DFT results

- RbK4AgAs2 (space group R-3m): DFT-HSE06 computed Eg (direct) 1.478 eV
- orthorhombic ordered Sr₀.₅Ca₀.₅ZrO₃ (space group No. 44), in the unit cell of SrCaTi₂O₆: DFT-HSE06 computed Eg (direct) 5.649 eV
- tetragonal Br1 I3 Na2 Sn1 (space group No. 107): DFT-HSE06 computed Eg (direct) 1.331 eV, directional harmonic mean hole mass ⟨1/mh*⟩⁻¹ 0.140 m_0
- Fr2HfH6 (space group P-3m1): r2SCAN0 computed Eg (direct) 4.360 eV
- triclinic Al1 In1 Se3 Te1 Zn1 (space group No. 1): GW (G₀W₀@r2SCAN) computed Eg (direct) 2.457 eV
- Li2BiSbSe4 (space group P2/m): SCAN0 computed Eg (direct) 2.011 eV
- rhombohedral B2 Ga1 Lu1 O6 (space group No. 148), (0001)-plane biaxial strain: +3%: rSCAN computed Eg (direct) 5.392 eV
- tetragonal Ge2 O6 Sn1 Zr1 (space group No. 123): evGW0@r2SCAN computed Eg (direct) 2.156 eV, median optical transition energy 5.076 eV
- rhombohedral Al7 As2 Sb5 (space group No. 160): GW (G₀W₀@PBEsol) computed Eg (direct) 1.255 eV
- monoclinic ordered Mg₀.₇₅Cd₀.₂₅S₀.₇₅Se₀.₂₅ (space group No. 8): DFT-r2SCAN computed Eg (direct) 2.941 eV
- LaScO3 (space group P2/c): DFT-HSE06 computed Eg (direct) 5.102 eV [lab value: LaScO3 (Pnma): band gap 6.0 eV (onset of optical conductivity)]
- hexagonal F4 O2 Os1 (space group No. 169): DD-RSH-CAM computed Eg (direct) 6.067 eV